DFT results

MoCu$_2$ in I4/mmm, tetragonal by r2SCAN+D3(BJ) -> calculated bandgap energy 0.0 eV
Y3Mg3PdCu2 in P-62m by r2SCAN meta-GGA -> ε″ (interband, 3 eV) 8.0, ε″ (interband, 5 eV) 6.5
Pt in Fm-3m by PBEsol + SOC -> electron-phonon resistivity at 300 K 10 μΩ·cm [lab value: resistivity = 10.5 μΩ cm (polycrystal, 293 K, handbook value)]
CaAu$_8$Al$_2$ in C2/m, monoclinic by r2SCAN meta-GGA -> average interband ε₂ between 800 and 2500 nm 49
CuB2O4 in C2/c by DFT (PBEsol) (remark: not the ground state) -> lowest zone-center optical phonon frequency (negative if imaginary) 138.1 cm-1
Ta$_2$Nb$_2$CN in P3m1, trigonal, (0001) in-plane biaxial strain of +2% by PET-MAD-S 1.6 (machine-learned potential) -> strain energy 11.93 meV/atom, average of the two in-plane principal stresses (tension taken as positive) 6.879 GPa
Sc$_2$OS$_2$ in Cmc2$_1$, orthorhombic by MACE-MPA-0+D3(BJ) (machine-learned potential) (remark: without LO-TO splitting) -> top zone-centre optical mode 467 cm-1
skutterudite PrRu₄As₁₂ by r2SCAN meta-GGA -> unscreened Drude ħω_p 1.57 eV, lowest plasmon energy 18.91 eV, solar absorptance of an opaque sample 54 %, luminous transmittance of a 10 nm thick film 22 %, average interband ε₂ between 800 and 2500 nm 8.5
YNi$_3$Si$_3$ in I4/mmm, tetragonal by r2SCAN meta-GGA -> average interband ε₂ between 800 and 2500 nm 22
RuIn$_3$ in P4$_2$/mnm, tetragonal, point defect H$_\text{i}$ by r2SCAN with HSE06 band edges -> (0/+) donor level above the valence band 0.55 eV, (0/+) donor level below the conduction band 0.02 eV
C$_{16}$H$_{20}$N$_4$O$_4$ in P-1, triclinic by r2SCAN + SOC -> valence-band spin splitting Δ$_v$ 0.00 meV, coefficient α of the SOC-induced valence-band spin splitting 0.00 eV Å, magnitude of the conduction-band spin splitting 0.00 meV, conduction band spin splitting parameter α$_c$ 0.00 eV Å
Rh2O3(II)-type indium(III) oxide, point defect Mg$_\text{In}$ by HSE06 hybrid DFT -> (-/+) transition level above the valence band 1.17 eV, (-/+) transition level below the conduction band 1.30 eV